First-principles data

Pt2Pd3Zn2 (No. 12) / DFT (r2SCAN) / a-axis lattice constant: 8.827 Å / b: 3.940 Å / cell length c: 5.883 Å / calculated density: 13.69 g/cm³ / mean nearest-neighbour (NN) spacing: 2.628 Å / β (conventional cell): 95.22 degrees
AgCuAl2Te4 (No. 82) / r2SCAN + SOC / electrical conductivity per relaxation time σ/τ of the undoped material at 900 K: 0.00045 ×10¹⁸ per Ω m s
barium telluride (No. 194) / r2SCAN+rVV10 / mean atomic volume: 43.6 A^3/atom [measured: BaTe (Fm-3m): volume = 42.62 Å³/atom (diffraction)]
Rb2CdSiTe4 (No. 121) / r2SCAN+rVV10 / E above hull: 0.0 meV atom⁻¹ / cohesive energy (E_coh): 2.98 eV per atom / calculated density: 4.94 g/cm³ / DFT+SOC formation energy: -0.748 eV per atom
rock-salt lanthanum monoxide (No. 225) / DFT (r2SCAN) / La 5d partial density of states at the Fermi level per eV per La atom: 0.73 / La 4f partial density of states at the Fermi level per eV per La atom: 0.23 / O 2p partial density of states at the Fermi level per eV per O atom: 0.058
Ti6Fe5Rh (Cmmm) / DFT (r2SCAN) / total magnetic moment per atom: 0.10 μB per atom
Ba2SrCaSb2O (No. 71) / r2SCAN+rVV10 / K0: 44 GPa
amorphous Si78Zr22 oxynitride with 18% N / DFT (r2SCAN) (remark: a learned potential made the glass) / static dielectric constant ε0: 6.824
aluminum phosphate (No. 4) / DFT (r2SCAN) (remark: signs depend on the cell's orientation) / piezoelectric tensor component e14: -0.10 C m⁻² / piezoelectric tensor component e16: -0.04 C m⁻² / piezoelectric tensor component e21: -0.08 C m⁻² / piezoelectric tensor component e22: 0.13 C m⁻² / piezoelectric tensor component e23: -0.09 C m⁻² / piezoelectric tensor component e25: 0.06 C m⁻²
KCeCuTe3 (No. 63) / hybrid DFT (HSE06) / calculated min. direct gap: 1.37 eV / calculated band gap with SOC: 0.96 eV / calculated minimum direct band gap with spin-orbit coupling: 1.16 eV
CsZn2SiAs3 (No. 131) / DFT (r2SCAN) / shear modulus of elasticity: 24 GPa / Young's modulus E: 63 GPa
MgNi15Al4 (No. 123) / DFT (r2SCAN) / Ni 3d partial density of states at the Fermi level per eV per Ni atom: 0.53 / Al 3p partial density of states at the Fermi level per eV per Al atom: 0.13
C11H15N5O6 (No. 4) / r2SCAN+rVV10 / E above hull: 288 meV atom⁻¹ / cohesive energy (E_coh): 4.66 eV per atom / calculated density: 1.64 g/cm³
F-43m CuBr(110) on F-43m ZnSe(110) / r2SCAN+rVV10 with HSE06 band edges / VBO (CuBr relative to ZnSe): 0.369 eV / CBO (CuBr relative to ZnSe): 0.215 eV
Sr4InO5 (No. 79) / DFT (r2SCAN) / reflectance at 450 nm: 16 % / reflectance at 550 nm: 13 % / reflectance at 633 nm: 10 % / reflectance at 650 nm: 10 %
Pt2CuAl (P4/mmm), Mn substituting for Cu, 12.5% Mn / DFT (PBEsol) / a-axis lattice constant: 3.947 Å / cell length c: 3.513 Å / mean dopant–neighbour distance over the 12 closest atoms: 2.705 Å / change in average atomic volume: 0.548 %
Al2SnSi2 (No. 38) / DFT (r2SCAN) / calculated density: 3.64 g/cm³ / ΔE vs. competing phases: 70 meV atom⁻¹ / cohesive energy (E_coh): 3.89 eV per atom / density of states at the Fermi energy: 0.24 per eV per atom
TaRu2Au (No. 123) / DFT (r2SCAN) / tantalum electric field gradient (Vzz): -4.36 ×10²¹ V/m² / asymmetry parameter of the electric field gradient at Ta: 0.00 / Ta quadrupolar coupling magnitude: 334 MHz / maximum tantalum nuclear quadrupole resonance (NQR) frequency: 71.6 MHz / ruthenium electric field gradient (Vzz): 4.05 ×10²¹ V/m²
Na3VO4·3H2O (No. 146), at 300 K / DFT (r2SCAN) / phonon thermal conductivity along the a axis: 1.6 W m-1 K-1 / κL along b: 1.6 W m-1 K-1 / κ_lat (c axis): 1.9 W m-1 K-1
Sc3RuC4 on GaN(10-10) / r2SCAN with HSE06 band edges (remark: this method failed its lab check) / Schottky barrier to the conduction band: 1.08 eV / Schottky barrier to the valence band: 2.08 eV
BiTa3(PO4)6 (No. 146) / hybrid DFT (HSE06) / calculated Eg: 4.56 eV
Cs3Ag2F7 (No. 139) / hybrid DFT (HSE06) / calculated Eg: 0.00 eV
BaAu (Pm-3m) / DFT (r2SCAN) / density of states at the Fermi level: 0.81 per eV per atom
Sr2LuIrO6 (No. 14), (010) facet, top layer O, then O and Sr / DFT (r2SCAN) / direction-averaged surface stress (tensile positive): -0.3 N/m